Task: estimate the r2SCAN result for BaFe2Si2 (space group I4/mmm).
Answer: largest local spin moment inside an integration sphere 2.19 μ_B

Task: estimate the r2SCAN+U result for Ba3Co2RuO9 (space group Cm).
Answer: largest local spin moment inside an integration sphere 1.43 μ_B

Experimentally, AgCuVO4 (Pnma) has an ordered moment of 0.13 μB (for Cu, 0.13 K, neutron powder diffraction).
Q: What does r2SCAN+U give for AgCuVO4 (space group I-4)?
A: The largest local spin moment inside an integration sphere is 0.67 μ_B.

Task: estimate the r2SCAN+U result for CaCuV2O7 (space group P2/c).
Answer: largest local spin moment inside an integration sphere 0.71 μ_B and energy by which the best altermagnetic configuration is favored over the best non-altermagnetic one -0.1 meV per magnetic atom

Q: What does r2SCAN give for Tc2O2F3 (space group C2/c)?
A: The largest local spin moment inside an integration sphere is 0.79 μ_B and the energy by which the best altermagnetic configuration is favored over the best non-altermagnetic one is -0.3 meV per magnetic atom.

Task: estimate the r2SCAN+U result for CrTaO4 (chromium tantalate) (space group Pbcn).
Answer: largest local spin moment inside an integration sphere 2.46 μ_B and energy by which the best altermagnetic configuration is favored over the best non-altermagnetic one -5.6 meV per magnetic atom

Q: What does r2SCAN give for RbCr3S3 (space group P63/m)?
A: The largest local spin moment inside an integration sphere is 3.06 μ_B.

Task: estimate the r2SCAN+rVV10 result for Cs2CaPaS4 (space group P2/m).
Answer: largest local spin moment inside an integration sphere 0.92 μ_B

Q: What does r2SCAN give for LaY2Ni6 (space group P6/mmm)?
A: The largest local spin moment inside an integration sphere is 0.41 μ_B.

Q: What does r2SCAN give for Lu (lutetium) (space group R-3m)?
A: The largest local spin moment inside an integration sphere is 0.25 μ_B.

Q: What does r2SCAN give for Mn3AsN (space group I4/mcm)?
A: The largest local spin moment inside an integration sphere is 3.63 μ_B and the energy by which the best altermagnetic configuration is favored over the best non-altermagnetic one is -29 meV per magnetic atom.

Q: What does r2SCAN+U give for wakefieldite (cerium vanadate)?
A: The largest local spin moment inside an integration sphere is 0.91 μ_B.

Q: What does r2SCAN give for Sr2PtRuO6 (space group C2/m)?
A: The largest local spin moment inside an integration sphere is 1.27 μ_B.

Task: estimate the r2SCAN result for BaSrCmNbO6 (space group P-1).
Answer: largest local spin moment inside an integration sphere 6.32 μ_B

Q: What does r2SCAN give for CrRu5Si4 (space group P4/mmm)?
A: The largest local spin moment inside an integration sphere is 2.74 μ_B.

Task: estimate the r2SCAN result for Li2EuGeS4 (space group I-42m).
Answer: largest local spin moment inside an integration sphere 6.87 μ_B